Computed values

titanium tantalum nitride (Ti4TaN4) in I4/m by DFT-r2SCAN (remark: without LO-TO splitting) → highest zone-center phonon frequency 624 cm-1
Ti2FeIr2NiAl2 in P-4m2 by HSEsol (remark: without LO-TO splitting) → highest zone-center phonon frequency 432 cm-1
BiVO(PO4) in P-1 by r2SCAN+U (remark: without LO-TO splitting) → highest zone-center phonon frequency 1069 cm-1
Na3TeO3F3 in R3 by DFT-HSE06 (remark: without LO-TO splitting) → highest zone-center phonon frequency 805 cm-1
palladium aluminum gallium arsenide (Pd10AlGaAs2) in I4/mmm by SevenNet-l3i5 (machine-learned potential) (remark: without LO-TO splitting) → highest zone-center phonon frequency 271 cm-1
lead(IV) oxide in C2/m, pressure: 6 GPa by DFT-PBEsol (remark: without LO-TO splitting) → highest zone-center phonon frequency 634 cm-1; vs observed: PbO2 (P42/mnm) at ambient pressure: highest zone-centre phonon 653 cm⁻¹ (Raman)
Cs2SnCd2Te4 in C2/m by DFT-PBEsol (remark: without LO-TO splitting) → highest zone-center phonon frequency 159 cm-1
molybdenum palladium nickel germanide (MoPdNi2Ge2) in P4mm by MACE-MPA-0 (machine-learned potential) (remark: without LO-TO splitting) → highest zone-center phonon frequency 262 cm-1